| formula | space group | case | functional | Sommerfeld constant [mJ/(mol K²)] | lab value |
|---|---|---|---|---|---|
| TiGe2 | P6222 | - | PBEsol+DMFT | 3.639 | - |
| B20-type MnGe | - | +2% (111) biaxial strain, out-of-plane dimension fixed | PBEsol+DMFT | 26.08 | unstrained MnGe (P213): Sommerfeld coefficient 16 mJ/(mol K²) |
| VWCN | Amm2 | - | PBEsol+DMFT | 1.396 | - |
| Nb2CoIrNi8 | P-4m2 | - | PBEsol+DMFT | 126.8 | - |
| PdSi2 | I4/mmm | - | PBEsol+DMFT | 3.183 | - |
| Sc2Mn3Ir | R-3m | - | PBEsol+DMFT | 37.830 | - |
| CoSi(100) | Pnma | 10.6 Å thick film | PBEsol+DMFT | 11.924 | - |
| Mo6AlGe | Pm-3 | - | PBEsol+DMFT | 10.872 | - |
| FeZn5 | Cmmm | - | PBEsol+DMFT | 80.94 | - |
| NbTa2Mo5 | I4/mmm | - | PBEsol+DMFT | 9.848 | - |
| MnMoP2(11-20) | P63/mmc | 6.4 Å thick film | PBEsol+DMFT | 19.000 | - |
| ZrVS3Se | Pm | uniaxial strain ∥ [010]: -1.5% | PBEsol+DMFT | 22.224 | - |
| TiNbCo10 | C2/m | - | PBEsol+DMFT | 125.5 | - |
| B20 CrGe | P213 | +1.5% uniaxial strain along [111] | PBEsol+DMFT | 13.538 | - |
| ZrNb2WS8 | Pmm2 | - | PBEsol+DMFT | 21.90 | - |
| Ba2IrRhSb2F2 | P-4m2 | - | PBEsol+DMFT | 11.200 | - |